DFT results

Pb3Ga3Ge2SbO14 (P321) by r²SCAN → strongest Raman line 776 cm-1, strongest Raman line percent of area 10, strongest Raman line efficiency 55 ×10⁻⁹ per cm per sr, total Raman efficiency 530 ×10⁻⁹ per cm per sr, mean electronic permittivity 4.12
trigonal ordered Mg$_{0.5}$Cd$_{0.5}$Te (P3m1, trigonal) by r2SCAN+rVV10 and r2SCAN → strongest Raman line 116 cm-1, strongest Raman line percent of area 45, strongest Raman line efficiency 92 ×10⁻⁹ per cm per sr, total Raman efficiency 200 ×10⁻⁹ per cm per sr, mean electronic permittivity 6.02
hexagonal AlB$_2$ (P6/mmm, hexagonal) by r²SCAN → strongest Raman line 987 cm-1
SrYAgSe3 (Cmcm) by r2SCAN+rVV10 and r2SCAN → strongest Raman line 185 cm-1, strongest Raman line percent of area 30, strongest Raman line efficiency 450 ×10⁻⁹ per cm per sr, total Raman efficiency 1500 ×10⁻⁹ per cm per sr, mean electronic permittivity 6.63
monoclinic YP$_5$ (P2$_1$/m, monoclinic) by r²SCAN → strongest Raman line 441 cm-1, strongest Raman line percent of area 46, strongest Raman line efficiency 8300 ×10⁻⁹ per cm per sr, total Raman efficiency 18000 ×10⁻⁹ per cm per sr, mean electronic permittivity 11.35
monoclinic Sn$_3$WO$_6$ (C2/c, monoclinic) by r2SCAN+rVV10 and r2SCAN → strongest Raman line 893 cm-1, strongest Raman line percent of area 22, strongest Raman line efficiency 1500 ×10⁻⁹ per cm per sr, total Raman efficiency 6800 ×10⁻⁹ per cm per sr, mean electronic permittivity 5.68
Ni2VGa (Fm-3m) by r²SCAN → strongest Raman line 139 cm-1
orthorhombic BaNb$_2$O$_6$ (C222$_1$, orthorhombic) by r²SCAN → strongest Raman line 647 cm-1, strongest Raman line percent of area 23, strongest Raman line efficiency 1100 ×10⁻⁹ per cm per sr, total Raman efficiency 4900 ×10⁻⁹ per cm per sr, mean electronic permittivity 4.88
alpha-SnSe by r2SCAN+rVV10 and r2SCAN → strongest Raman line 151 cm-1, strongest Raman line percent of area 49, strongest Raman line efficiency 84000 ×10⁻⁹ per cm per sr, total Raman efficiency 170000 ×10⁻⁹ per cm per sr, mean electronic permittivity 15.09 [experiment: electronic permittivity 16 (single crystal, along c, 295 K, far-infrared reflectance)]
NaBrO3 (P2_13) by r²SCAN → strongest Raman line 803 cm-1, strongest Raman line percent of area 41, strongest Raman line efficiency 400 ×10⁻⁹ per cm per sr, total Raman efficiency 990 ×10⁻⁹ per cm per sr, mean electronic permittivity 2.67
hexagonal Cu$_3$Ta$_7$O$_{19}$ (P6$_3$/m, hexagonal) by r²SCAN → strongest Raman line 597 cm-1, strongest Raman line percent of area 37, strongest Raman line efficiency 1300 ×10⁻⁹ per cm per sr, total Raman efficiency 3500 ×10⁻⁹ per cm per sr, mean electronic permittivity 6.07
Zn2Al2S5 (P21) by r²SCAN → strongest Raman line 182 cm-1, strongest Raman line percent of area 32, strongest Raman line efficiency 230 ×10⁻⁹ per cm per sr, total Raman efficiency 720 ×10⁻⁹ per cm per sr, mean electronic permittivity 4.84